Simulation summary

When thortveitite-type scandium disilicate is calculated with Boltzmann equation in r2SCAN, the share of the lattice thermal conductivity that is tunnelling between modes at 300 K by the Boltzmann equation in r2SCAN is 4.00 %, the ratio of the best direction's lattice thermal conductivity to the worst's at 300 K by the Boltzmann equation in r2SCAN is 1.10, the lattice thermal conductivity in its worst direction at 300 K by the Boltzmann equation in r2SCAN is 8.97 W/(m K), the mean width of the phonons, as a share of their frequency, in r2SCAN at 300 K is 1.7 % and the mean lattice thermal conductivity in r2SCAN at 300 K is 9.54 W/(m K). In experiments on it, the thermal conductivity is 9.3 W/(m K) (polycrystal, 295 K, steady-state thermoreflectance).

When Cd3ZnS4 [I-42m] is calculated with Boltzmann equation in r2SCAN, the share of the lattice thermal conductivity that is tunnelling between modes at 300 K by the Boltzmann equation in r2SCAN is 0.97 %, the ratio of the best direction's lattice thermal conductivity to the worst's at 300 K by the Boltzmann equation in r2SCAN is 1.10, the lattice thermal conductivity in its worst direction at 300 K by the Boltzmann equation in r2SCAN is 9.04 W/(m K), the mean width of the phonons, as a share of their frequency, at 300 K by the Boltzmann equation in r2SCAN is 0.85 % and the mean lattice thermal conductivity in r2SCAN at 300 K is 9.61 W/(m K).

When beta-tin tetraborate is calculated with Boltzmann equation in r2SCAN, the share of the lattice thermal conductivity that is tunnelling between modes at 300 K by the Boltzmann equation in r2SCAN is 7.20 %, the ratio of the best direction's lattice thermal conductivity to the worst's at 300 K by the Boltzmann equation in r2SCAN is 2.01, the lattice thermal conductivity in its worst direction at 300 K by the Boltzmann equation in r2SCAN is 4.06 W/(m K), the mean width of the phonons, as a share of their frequency, at 300 K by the Boltzmann equation in r2SCAN is 1.12 % and the mean lattice thermal conductivity in r2SCAN at 300 K is 6.74 W/(m K).

We ran Boltzmann equation in r2SCAN on zircon-type scandium vanadate and found that its share of the lattice thermal conductivity that is tunnelling between modes at 300 K by the Boltzmann equation in r2SCAN is 19.40 %, its ratio of the lattice thermal conductivity in r2SCAN at 300 K in the best direction to that in the worst is 1.04, its lattice thermal conductivity in r2SCAN at 300 K in the worst direction is 3.79 W/(m K), its mean width of the phonons, as a share of their frequency, in r2SCAN at 300 K is 4.0 % and its mean lattice thermal conductivity at 300 K by the Boltzmann equation in r2SCAN is 3.90 W/(m K).

When CdGa$_4$Sb$_4$Se [R3m, No. 160] is calculated with Boltzmann equation in r2SCAN, the share of the lattice thermal conductivity that is tunnelling between modes at 300 K by the Boltzmann equation in r2SCAN is 1.00 %, the ratio of the best direction's lattice thermal conductivity to the worst's at 300 K by the Boltzmann equation in r2SCAN is 1.67, the lattice thermal conductivity in its worst direction at 300 K by the Boltzmann equation in r2SCAN is 7.71 W/(m K), the mean width of the phonons, as a share of their frequency, at 300 K by the Boltzmann equation in r2SCAN is 0.90 % and the mean lattice thermal conductivity in r2SCAN at 300 K is 11.14 W/(m K).

When chalcopyrite LiInTe2 [I-42d] is calculated with Boltzmann equation in r2SCAN, the share of the lattice thermal conductivity that is tunnelling between modes at 300 K by the Boltzmann equation in r2SCAN is 1.30 %, the ratio of the best direction's lattice thermal conductivity to the worst's at 300 K by the Boltzmann equation in r2SCAN is 1.38, the lattice thermal conductivity in its worst direction at 300 K by the Boltzmann equation in r2SCAN is 4.63 W/(m K), the mean width of the phonons, as a share of their frequency, at 300 K by the Boltzmann equation in r2SCAN is 1.28 % and the mean lattice thermal conductivity in r2SCAN at 300 K is 5.21 W/(m K).

We ran Boltzmann equation in r2SCAN on AgZnGaS$_3$ [Cm, No. 8] and found that its share of the lattice thermal conductivity that is tunnelling between modes at 300 K by the Boltzmann equation in r2SCAN is 2.88 %, its ratio of the best direction's lattice thermal conductivity to the worst's at 300 K by the Boltzmann equation in r2SCAN is 1.44, its lattice thermal conductivity in its worst direction at 300 K by the Boltzmann equation in r2SCAN is 2.53 W/(m K), its mean width of the phonons, as a share of their frequency, at 300 K by the Boltzmann equation in r2SCAN is 2.75 %, its mean lattice thermal conductivity at 300 K by the Boltzmann equation in r2SCAN is 3.08 W/(m K) and its mean lattice thermal conductivity in r2SCAN at 300 K in grains of 20 nm is 1.1 W/(m K).

We ran Boltzmann equation in r2SCAN on Ga3AlN4 [Pm] and found that its share of the lattice thermal conductivity that is tunnelling between modes at 300 K by the Boltzmann equation in r2SCAN is 0.00 %, its ratio of the best direction's lattice thermal conductivity to the worst's at 300 K by the Boltzmann equation in r2SCAN is 1.30, its lattice thermal conductivity in its worst direction at 300 K by the Boltzmann equation in r2SCAN is 126.53 W/(m K), its mean width of the phonons, as a share of their frequency, at 300 K by the Boltzmann equation in r2SCAN is 0.30 % and its mean lattice thermal conductivity in r2SCAN at 300 K is 141.3 W/(m K).

We ran Boltzmann equation in r2SCAN on SmCrB$_4$ [Pbam, No. 55] and found that its share of the lattice thermal conductivity that is tunnelling between modes at 300 K by the Boltzmann equation in r2SCAN is 0.79 % and its mean width of the phonons, as a share of their frequency, at 300 K by the Boltzmann equation in r2SCAN is 0.38 %.